r2SCAN meta-GGA run on trigonal intermetallic VCr3MnSn [P3m1, #156] finished: magnetic moment per atom = 0.34 μB per atom
r2SCAN meta-GGA run on tetragonal praseodymium rhenium aluminum carbide PrRe2Al2C [P4/mmm, #123] finished: V/N = 16.5 Å3/atom
PBE0 run on bixbyite In2O3 [Ia-3], Be on In's site finished: (1-/0) level relative to the valence band maximum = 1.53 eV
PBEsol+D3 run on rhombohedral Se [R-3m, #166] finished: V/N = 23.8 Å3/atom [experiment: Se (P21/c): volume = 28.47 Å³/atom (173 K, diffraction)]
r2SCAN meta-GGA run on rhombohedral Zr4C3P [R-3m, #166], (11-20)-oriented surface, 5.1 Å film finished: surface energy σ = 2.90 J/m2
RPBE run on monoclinic Cu6Sn5, (132)-oriented surface finished: electron work function = 4.19 eV
HSE06 hybrid DFT run on monoclinic terbium tantalum oxide TbTaO4 [P2/c, #13] finished: V/N = 12.4 Å3/atom
r²SCAN+U run on triclinic sodium nickel oxide Na2Ni3O7 [P-1, #2] finished: magnetic moment per atom = 0.00 μB per atom